Task: estimate the r2SCAN+rVV10 result for In1 Se6 Y3 in Cmc2₁.
Answer: atomic volume 27 Å³/atom

Task: estimate the SevenNet-0+D3(BJ) (machine-learned potential) result for C₂₂H₁₄ (pentacene) in P1̄ (at a pressure of 2 GPa).
Answer: atomic volume 8 Å³/atom
In the lab, C22H14 (P-1) at ambient pressure shows a volume of 9.94 Å³/atom (200 K, diffraction).

Q: What does r2SCAN give for Ce2 Co2 Ge1 H2 Si1 in P4mm (m/n superlattice, m = 1, n = 1)?
A: The atomic volume is 14 Å³/atom.

Q: What does r2SCAN give for KAg2SbS3 in P-1?
A: The atomic volume is 25 Å³/atom.
In the lab, it shows a volume of 24.70 Å³/atom (293 K, diffraction).

Q: What does PET-OMat-S (machine-learned potential) give for Al4 Fe1 Ti3 in P4/mmm?
A: The atomic volume is 15 Å³/atom.

Task: estimate the BEEF-vdW result for 1T-hafnium disulfide in P3̄m1.
Answer: atomic volume 24 Å³/atom

Q: What does r2SCAN+D4 give for Zn4SeTe3 in Pmm2?
A: The atomic volume is 27 Å³/atom.

Task: estimate the r2SCAN result for Ga3 N1 O3 in P1.
Answer: atomic volume 13 Å³/atom

Task: estimate the r2SCAN+rVV10 result for Cs1 Ga3 Te3 Th3 in P3̄1m.
Answer: atomic volume 33 Å³/atom

Task: estimate the r2SCAN result for Mg2 Pt9 Sn1 in P4/mmm.
Answer: atomic volume 16 Å³/atom

Q: What does LAK give for Ga1 Rh2 Ti1 in I4/mmm?
A: The atomic volume is 15 Å³/atom.

Task: estimate the r2SCAN result for Al1 Si2 Ti2 in P4/mbm.
Answer: atomic volume 15 Å³/atom

Task: estimate the r2SCAN result for La3Ga2Si2 in C2/m.
Answer: atomic volume 25 Å³/atom

Q: What does r2SCAN give for Co1 Sn1 Y1 in C2/m?
A: The atomic volume is 21 Å³/atom.

Task: estimate the PBEsol result for As1 Bi1 Sb2 Sc4 in P2/m (-3.6% biaxial strain parallel to (001)).
Answer: atomic volume 23 Å³/atom

Q: What does AM05 give for Mo1 Sb4 V1 in Cm?
A: The atomic volume is 21 Å³/atom.

Q: What does MACE-MPA-0 (machine-learned potential) give for Cu1 Ir4 Ni3 in Pmm2?
A: The atomic volume is 13 Å³/atom.

Task: estimate the r2SCAN+SOC result for MgAg2Cu in I4/mmm (+2.4% biaxial strain in the (110) plane).
Answer: atomic volume 16 Å³/atom

Task: estimate the r2SCAN result for Hf1 Ru3 Zr2 in P4/mmm.
Answer: atomic volume 17 Å³/atom

Q: What does r2SCAN+rVV10 give for In3 S2 Sb1 in Cc?
A: The atomic volume is 28 Å³/atom.

Q: What does PBEsol give for Co1 Cr1 Ir2 in Pmmn?
A: The atomic volume is 12 Å³/atom.

Q: What does PBEsol give for Ag1 Au1 Nb10 in C2/m?
A: The atomic volume is 17 Å³/atom.

Q: What does r2SCAN+rVV10 give for Cu2 Pu1 S3 in P2₁/m?
A: The atomic volume is 19 Å³/atom.

Task: estimate the r2SCAN result for Ca2Zr7O16 in P-1.
Answer: atomic volume 13 Å³/atom